DFT results

formula, symmetry, system, method, remark, result, expt.
La3Pd3Ag, C2/m, -, r2SCAN, -, plasma frequency 2.79 eV; rms Fermi velocity 3.39 ×10⁵ m/s; resistivity times mean free path 22.8 ×10⁻¹⁶ Ω m²; lowest plasma frequency 2.49 eV; highest plasma frequency 3.00 eV; resistivity times mean free path along best axis 19.9 ×10⁻¹⁶ Ω m², -
Bi2Fe4O9, Pbam, -, r2SCAN+U, -, rms displacement along one axis at 298 K (Bi) 0.085 Å; rms displacement along one axis at 298 K (Fe) 0.076 Å; rms displacement along one axis at 298 K (O) 0.101 Å, -
LuSbSe, "I4/mmm, #139", -, HSE06, -, volume 24 Å³/atom, -
amorphous Bi2O3-Nb2O5 (molar ratio 66:34), -, -, r2SCAN+rVV10, a learned potential made the glass, Cahill-Pohl minimum thermal conductivity at 300 K 0.54 W/(m K); Cahill-Pohl minimum thermal conductivity at high temperature 0.56 W/(m K); longitudinal speed of sound 3.05 km/s; transverse speed of sound 1.67 km/s, -
Sc2ZrRu3, "P-3m1, #164", -, r2SCAN, -, plasma frequency 6.26 eV; rms Fermi velocity 6.90 ×10⁵ m/s; resistivity times mean free path 9.14 ×10⁻¹⁶ Ω m²; lowest plasma frequency 6.05 eV; highest plasma frequency 6.64 eV; resistivity times mean free path along best axis 8.28 ×10⁻¹⁶ Ω m², -
CaSiN2 (calcium silicon nitride), "Pbca, #61", native nitrogen interstitial (N_i), r2SCAN with HSE06 band edges, further charges may be stable, transition level below conduction band (+3/+1) 4.29 eV; transition level above valence band (+1/0) 1.08 eV; transition level below conduction band (+1/0) 3.67 eV; transition level above valence band (0/-1) 1.96 eV; transition level below conduction band (0/-1) 2.79 eV, -
Rb3Li2UCl9, P-3m1, -, r2SCAN+U, -, magnetic moment 0.1 μB/atom, -
ZnSe/ZnxCd1−xS (x = 0.375) heterostructure on a (110) GaAs substrate, -, -, HSE06 + SOC, -, electron barrier from the first layer into the second -0.451 eV; hole barrier from the first layer into the second 0.576 eV; calculated first layer's gap 2.32 eV; calculated second layer's gap 2.44 eV, -
GeSiN2O, "Cc, #9", "(010)-oriented surface, 11.3 Å film", MS1, doubtful: it includes the strain energy of another functional's geometry, surface energy 1.9 J/m2, -
Al in place of Si at the interface of TiN(111) on 4H-SiC(0001), -, 3.05×10¹⁴ per cm², HSE06, an idealized interface; the same calculation in r2SCAN failed its lab check on Si and Ge, "energy relative to the main interface site (in place of Si, in the interior of 4H-SiC) 0.82 eV; energy relative to the main interface site (in place of Si, in the third atomic layer of 4H-SiC) 0.53 eV; energy relative to the main interface site (in place of Si, in the first atomic layer of 4H-SiC) 0.00 eV", -
ZnScMo3O8, Cc, -, r2SCAN+U, -, energy above hull 63 meV/atom; density 5.54 g/cm³, -
Li3AuGa2, I41/amd, -, r2SCAN, -, states at Fermi level with spin-orbit coupling 0.24 per eV per atom, -
Ba2MgMoO6, Fm-3m, at 600 K, r2SCAN, -, lattice thermal conductivity 3.5 W/(m K); isotopically pure lattice thermal conductivity 3.6 W/(m K); lattice thermal conductivity in 100 nm grains 2.8 W/(m K); lattice thermal diffusivity 1.2 mm²/s; isochoric heat capacity 2.93 MJ/(m³ K); heat capacity weighted anharmonic linewidth percent of frequency 4.2, -
CsAgPu2S4, "Cmcm, #63", -, r2SCAN+rVV10, -, energy above hull 21 meV/atom; cohesive energy 4.64 eV/atom; density 6.78 g/cm³; formation energy with spin-orbit coupling -1.656 eV/atom, -
CaMnTi2O6, "P42mc, #105", -, r2SCAN+U, -, mean Bader basin volume (Ca) 11.0 Å³; mean Bader basin volume (Mn) 10.2 Å³; mean Bader basin volume (Ti) 6.8 Å³; mean Bader basin volume (O) 12.2 Å³, -
Rb3Ru2Cl9, "P63/mmc, #194", at 300 K, r2SCAN+rVV10, -, frequency below which heat is carried in 100 nm grains (50%) 32 cm-1; frequency below which heat is carried in 100 nm grains (90%) 73 cm-1, -
BaMg4Sn3, "P4/mmm, #123", -, r2SCAN, -, bulk modulus 43 GPa, -
n = 2 Ruddlesden–Popper Sr3Ti2O7, -, "magnesium-for-titanium substitution (Mg_Ti), 1 in 8", r2SCAN, -, lattice constant a 3.919 Å; lattice constant c 20.34 Å; mean distance from the doped site to its 6 nearest neighbours 2.027 Å; change in volume per atom 0.857 %, -
Ti (10-10)/ML MoSSe (S side down) contact, -, -, r2SCAN+rVV10 with HSE06 band edges, "the sheet didn't stay whole; this method failed a lab check: a barrier's change between two contacts, against spectra", electron barrier 1.005 eV; hole barrier 0.942 eV, -
ZrO2 (100) [P42/nmc] with an YMg (100) [Pm-3m] overlayer, -, -, r2SCAN+rVV10 with HSE06 band edges, this method failed a lab check: a barrier's change between two metals on one substrate, electron barrier 0.804 eV; hole barrier 4.89 eV, -
Zr2Ga3, "Fdd2, #43", -, r2SCAN, -, "rms displacement at 298 K (Zr, a) 0.067 Å; rms displacement at 298 K (Zr, b) 0.067 Å; rms displacement at 298 K (Zr, c) 0.068 Å; rms displacement at 298 K (Ga, a) 0.078 Å; rms displacement at 298 K (Ga, b) 0.078 Å; rms displacement at 298 K (Ga, c) 0.082 Å", -
SnSb2Te4, "R-3m, #166", -, HSE06 + SOC, -, electron effective mass 0.09 m_e, -
ZnTiIrGa, "F-43m, #216", -, TM, -, electron effective mass 1.69 m_e, -
Sn3AsSe2, "I4/mmm, #139", -, r2SCAN+rVV10, -, volume 26 Å³/atom, -
Sr5SnSe6, "C2/m, #12", at 300 K, r2SCAN+rVV10, -, frequency below which heat is carried in 100 nm grains (50%) 79 cm-1; frequency below which heat is carried in 100 nm grains (90%) 143 cm-1, -
Na2Mn(SO4)2, "C2/c, #15", -, r2SCAN+U, -, elastic constant (C46) -5.2 GPa, -
Cs3NpPu2Se6, "C2/m, #12", -, r2SCAN+rVV10, -, energy above hull 4 meV/atom; cohesive energy 4.39 eV/atom; density 6.53 g/cm³; formation energy with spin-orbit coupling -1.788 eV/atom, -
Ba3AgRu2O9, "P-3m1, #164", Ru-99 Mossbauer data, r2SCAN, -, isomer shift against Ru metal (Ru) 0.07 mm/s; quadrupole coupling (Ru) 0.08 mm/s; field gradient Vzz (Ru) 1.02 ×10²¹ V/m²; field gradient's asymmetry (Ru) 0.00, -
MgC2O4 (magnesium oxalate), "P21/c, #14", "neutral vacancy on the oxygen sublattice (V_O) (2-fold site), 28-atom cell", r2SCAN, -, calculated widest gap near the Fermi level 2.299 eV; calculated gap between filled and empty levels 2.266 eV, -
Rb2KCdF5, Immm, -, r2SCAN, -, nearest neighbours (Cd–F) 2.16 Å; nearest neighbours (Rb–F) 2.72 Å; nearest neighbours (K–F) 3.13 Å, -
Pd3Te2, "R32, #155", -, LDA, -, density 9.42 g/cm³; energy above competing phases -37 meV/atom; states at Fermi level 0.32 per eV per atom, "Pd3Te2 (Rh3Te2 type, Cmcm): density 9.87 g/cm³ (X-ray density, X-ray diffraction)"
marcasite-type ruthenium diantimonide, "Pnnm, #58", -, PBE, -, formation energy -0.2 eV/atom, formation enthalpy -50.4 kJ/mol (by direct synthesis calorimetry)